| Compound | Space group | Case | observed | Method | Result |
|---|---|---|---|---|---|
| Li$_2$SiN$_2$ | I$\bar{4}$2d, No. 122 | - | - | r2SCAN meta-GGA | clamped-ion dielectric permittivity ε(∞) 4.20; lowest optic-mode frequency ω$_{opt}$,min 79 cm-1; maximum phonon frequency ω$_{max}$ at Γ (with NAC) 1006 cm-1 |
| FeLaS$_3$ | Pm$\bar{3}$m, No. 221 | - | - | DFT (PBEsol) | formation energy -1.1 eV atom⁻¹ |
| rock-salt strontium sulfide | - | uniaxial ε_[001] = +1%, ε$_⊥$ = 0 | - | DFT (PBEsol) | reciprocal of the direction-averaged inverse hole effective mass 0.505 m₀; strain energy 0.940 meV per atom; uniaxial stress σ (positive in tension) 1.153 GPa |
| Ga$_2$AgFe | Amm2, No. 38 | - | - | MACE-MPA-0 (machine-learned potential) | lowest ω$_{opt}$(Γ) (< 0 if imaginary) 46.87 cm-1 |
| Nb12GaGe2Te | Fm-3 | - | - | r2SCAN meta-GGA | magnetization M 0.0 μB/atom |
| calcite CaCO3 | R-3c | - | - | HSE06 hybrid DFT | calculated E$_g$ 7.1 eV |
| ordered Cd$_{0.75}$Hg$_{0.25}$S | P$\bar{4}$3m, No. 215 | - | - | DFT-LDA | average volume per atom 24 Å^3/atom |
| ScAuSn | P63/mmc | - | ScAuSn (F-43m): volume = 22.04 Å³/atom (diffraction) | DFT (PBEsol) | average volume per atom 20 Å^3/atom |